Calculated properties

* triclinic BeSc6Br10 (space group P-1): r2SCAN+rVV10 electron density-of-states effective mass 2.6 m₀, effective conduction band density of states (300 K) 1e+20 cm⁻³, gap to the next-higher conduction band in the same spin channel 0.02 eV, effective mass of a hole (m*_h) 3.4 m₀, density of states effective mass of holes 5.0 m₀, effective valence band density of states (300 K) 2.8e+20 cm⁻³
* monoclinic SI2O6 (space group C2/c): r2SCAN+rVV10 bulk modulus K 38 GPa
* rhombohedral Zr3Co8Ir (space group R3m): r2SCAN (remark: metallic, and in good metals electrons carry most of the heat) ratio of bulk modulus to shear modulus 2.99, longitudinal acoustic velocity 5.23 km/s, transverse sound velocity 2.51 km/s, average speed of sound 2.83 km/s, T_Debye 354 K, minimum lattice contribution to the thermal conductivity 1.0 W m-1 K-1
* theta-Al2O3 (space group C2/m), vacancy–magnesium complex (V_Al–Mg_Al): r2SCAN (remark: the host may rearrange around Mg_Al–v_Al(+1); Mg_Al–v_Al can rearrange into a lower defect) (-/+) level relative to the valence band maximum 0.01 eV
* monoclinic Ti4PdBi (space group C2/m): r2SCAN Bi quadrupolar coupling constant C_Q (absolute value) 31.2 MHz, highest ν_NQR(Bi) 5.05 MHz
* tetragonal MgHgTe2 (space group I-42d), temperature: 300: r2SCAN+rVV10 lattice thermal conductivity κ_L in the c direction at 300 K from the phonon BTE with the r2SCAN functional 0.73 W m-1 K-1
* baddeleyite (ZrO2), fluorine–niobium complex (F_i–Nb_Zr): HSE06 (remark: Nb_Zr–F_i can rearrange into a lower defect; shallow levels aren't counted) lowest stable charge state -2 e
* orthorhombic YAlO3 (space group Imma): r2SCAN+D3(BJ)-ATM lowest zone-center optical phonon frequency (negative if imaginary) 102.6 cm^-1, average ε_∞ 3.936, mean long-wavelength refractive index 1.984; vs lab value: YAlO3 (Pnma): refractive index = 1.95; YAlO3 (orthorhombic distorted perovskite (Pbnm), Pnma): electronic permittivity = 3.7 (single crystal, along c, 300 K, spectroscopic ellipsometry)
* monoclinic RhNbO4 (space group P2/c), (010) slab, 5.7 Å film: HSE06 surface ionization potential (IP) 8.00 eV
* FeBe2 (space group P3m1): r2SCAN (remark: the magnetic order is undecided) maximum on-site magnetic moment 2.46 μB, volume magnetization μ_0M 0.00 T, magnitude of the spin polarisation P at the Fermi energy 0.00 %, lowest energy among non-FM spin configurations, referenced to FM -4 meV per magnetic atom; vs lab value: FeBe2 (P63/mmc): saturation moment per atom = 0.65 μB (magnetization)
* rhombohedral Ba3AgSbO6 (space group R-3c), at 300 K: r2SCAN frequency ω at which the normalized cumulative κ_L reaches 50% 39 cm^-1, frequency ω at which the normalized cumulative κ_L reaches 90% 186 cm^-1
* hexagonal ScFe6Ge6 (space group P6/mmm), (10-11) slab, outermost layer a half-occupied layer of Sc, subsurface Ge: r2SCAN outward relaxation of surface Sc atoms relative to the slab center -0.23 Å
* ZrTc2 (space group P63/mmc): r2SCAN SC transition temperature (mu star = 0.10) 15 K, SC transition temperature (mu star = 0.16) 11 K
* hexagonal Hf2Zr2Al3 (space group P6/mmm): PBEsol heat of formation -0.42 eV/atom
* rhombohedral KTlO2 (space group R-3m), interstitial oxygen (O_i): r2SCAN with HSE06 band edges (0/+) level relative to the valence band maximum 0.99 eV, (0/+) level's depth below the conduction band minimum 1.09 eV
* K3LiPb3O8 (space group R-3m): r2SCAN effective mass of electrons 0.41 m₀
* orthorhombic Sc2Rh2Zn (space group Immm): PBEsol intrinsic resistivity at 300 K 21.7 μΩ·cm
* rhombohedral KCa2InBr6 (space group R3): HSE06+BSE BSE refractive index at 589 nm 2.091
* tetragonal Fr2VBr6 (space group I4/mmm): r2SCAN+U+rVV10 mean Bader effective charge Q_B of Fr 0.86 e, mean Bader effective charge Q_B of V 1.76 e, mean Bader effective charge Q_B of Br -0.58 e
* trigonal In5GaP6 (space group P3m1): PBEsol lowest zone-center optical phonon frequency (negative if imaginary) 34.80 cm^-1, κ_l,avg (300 K) 35.19 W m-1 K-1, lattice thermal conductivity perpendicular to the c axis at 300 K 37.38 W m-1 K-1, lattice thermal conductivity (κ_xx + κ_yy + κ_zz)/3 at 300 K with one isotope per element 35.55 W m-1 K-1
* monoclinic Ca2Ag3Ga (space group Cm): BEEF-vdW heat of formation -0.34 eV/atom
* rhombohedral BiScTe3 (space group R3m): r2SCAN+rVV10 and r2SCAN electron Fröhlich coupling constant 1.31, stabilisation energy of the electron polaron 21 meV, polaron mass for electrons 1.5 m₀, valence-band Fröhlich constant 0.868, h⁺ polaron binding energy 14 meV, m_pol (holes) 0.62 m₀
* As2Se2S (space group C2/m), N on Se's site, site 4i at 0.27 0 0.33, in the growth that favours it most: r2SCAN+rVV10 with HSE06 band edges (remark: further charges may be stable) formation energy at the VBM for charge state +1 2.60 eV, formation energy at the VBM for charge state -1 2.79 eV
* trigonal InSiS3 (space group P-31m): HSE06+D3 calculated E_g (direct) 3.017 eV
* rhombohedral Mg3Zn2S3Se2 (space group R3m), at 1 GPa: r2SCAN (remark: without LO-TO splitting) highest-frequency Γ mode without LO–TO splitting 396 cm^-1
* tetragonal KIn2ClBr2 (space group I4/mmm), (110) slab, 12.9 Å film: HSE06 surface ionization potential (IP) 5.10 eV
* Mg3LaAl8 (space group P3m1): r2SCAN calculated energy band gap 0.00 eV
* trigonal FeS (space group P321): r2SCAN maximum on-site magnetic moment 3.19 μB, volume magnetization μ_0M 0.00 T; vs lab value: FeS (hexagonal): ordered moment = 4 μB (for Fe, neutron diffraction)
* tetragonal Ag16InAl7B8O32 (space group I-4): HSE06 calculated energy band gap 1.95 eV
* monoclinic Cs2HgOsF6 (space group C2/m): r2SCAN heat of formation -2.22 eV/atom
* rhombohedral In2GaAl2N5 (space group R3m), +2% uniaxial strain along [1-100], other dimensions held: PBEsol lowest zone-center optical phonon frequency (negative if imaginary) 61.83 cm^-1
* spinel ZnGa2O4: PBEsol calculated minimum direct band gap 2.67 eV